P1 Zn1 [#61], pH: 7
functional: a Pourbaix diagram (r2SCAN+rVV10, with tabulated energies of ions and oxides)
driving force to decompose in water at pH 7 and 1.23 V: 5.95 eV per atom
share of its atoms other than O and H that dissolve or leave as gas at pH 7 and 1.23 V: 17 %
volume of the solids with oxygen that it turns into at pH 7 and 1.23 V, over its own: 2.8

Sb1 Si2 Te1 Zr2 [#129], pH: 7
functional: a Pourbaix diagram (r2SCAN, with tabulated energies of ions and oxides)
driving force to decompose in water at pH 7 and 1.23 V: 7.31 eV per atom
share of its atoms other than O and H that dissolve or leave as gas at pH 7 and 1.23 V: 33 %
volume of the solids with oxygen that it turns into at pH 7 and 1.23 V, over its own: 1.1

Bi3 Ho8 O8 Te1 [#123], pH: 7
functional: a Pourbaix diagram (r2SCAN, with tabulated energies of ions and oxides)
driving force to decompose in water at pH 7 and 1.23 V: 1.63 eV per atom
share of its atoms other than O and H that dissolve or leave as gas at pH 7 and 1.23 V: 67 %
volume of the solids with oxygen that it turns into at pH 7 and 1.23 V, over its own: 0.4